First-principles data

HSE predicts that α-NaFeO2-type KBiSe2 has a density-of-states mass of the holes in HSE06 of 10.31 mₑ, a complexity factor of the holes in HSE06 of 19.1, a hole mass in HSE06, in the lightest direction of 1.01 mₑ, a hole mass in HSE06, in the heaviest direction of 10.74 mₑ, a least vertical distance from the holes' band to the next, near its edge, in HSE06 of 0.44 eV and an assured complexity factor of the holes in HSE06 of 19.1.
r²SCAN predicts that hexagonal CoTe (P6_3/mmc) has a plasma frequency of 2.06 eV, a rms Fermi velocity of 3.20 ×10⁵ m/s, a resistivity times mean free path of 39.6 ×10⁻¹⁶ Ω m², a lowest plasma frequency of 1.97 eV, a highest plasma frequency of 2.24 eV and a resistivity times mean free path along best axis of 32.3 ×10⁻¹⁶ Ω m².
PBE0 gives Mg on Al's site next to Zr on Al's site in wurtzite AlN (P63mc) a binding energy (positive if they attract) (Mg_Al(0) + Zr_Al(+1) → Mg_Al–Zr_Al(+1)) of 0.18 eV, a binding energy (positive if they attract) (Mg_Al(-1) + Zr_Al(+1) → Mg_Al–Zr_Al(0)) of 0.62 eV and a binding energy (positive if they attract) (Mg_Al(-1) + Zr_Al(0) → Mg_Al–Zr_Al(-1)) of 0.16 eV.
r²SCAN predicts that rhombohedral Co2ZnC (R-3m) has a mean interband ε2 from 800 to 2500 nm of 29.
Experiment gives Zn2(AsO4)(OH) (Pnnm) a highest zone-centre phonon of 3540 cm⁻¹ (powder, FTIR transmission). r²SCAN gives orthorhombic Zn2(AsO4)(OH) (Pnnm) (remark: without LO-TO splitting) a highest zone-center phonon frequency of 3742 cm⁻¹.
HSE06 with spin–orbit coupling gives holes in CaMo2O7 (P21) (remark: The holes are so heavy that they may hop rather than move in bands, which the calculation assumes) a Seebeck coefficient at 300 K (doping 1e+18 per cm³) of 816 μV/K, a Seebeck coefficient at 300 K (doping 1e+19 per cm³) of 617 μV/K, a Seebeck coefficient at 300 K (doping 1e+20 per cm³) of 419 μV/K and a Seebeck coefficient at 300 K (doping 1e+21 per cm³) of 218 μV/K.
r2SCAN+rVV10 with HSE06 band edges predicts that the MoO3(100)/SrTiO3(110) heterojunction has a valence offset (film less substrate) of -2.14 eV and a conduction offset (film less substrate) of -2.27 eV.
PET-OMat-S (machine-learned potential) gives orthorhombic Cd2Hg2SeTe3 (Pmm2) a formation energy of -0.33 eV per atom.